r2SCAN predicts that CeCd (P4/mmm) has a volume of 29.3 Å^3/atom. In the lab, CeCd (Pm-3m) shows a volume of 28.76 Å³/atom (diffraction).

r2SCAN0 gives wurtzite magnesium telluride (uniaxially strained by -4.5% along [112̄0]) a volume of 32.7 Å^3/atom. Experimentally, unstrained MgTe (P63mc) has a volume of 33.00 Å³/atom (diffraction).

r2SCAN predicts that Y₄PS₂ (C2/m) has a volume of 24.2 Å^3/atom.

LDA gives Os₂O₂Br₃Cl (C2) a volume of 18.6 Å^3/atom.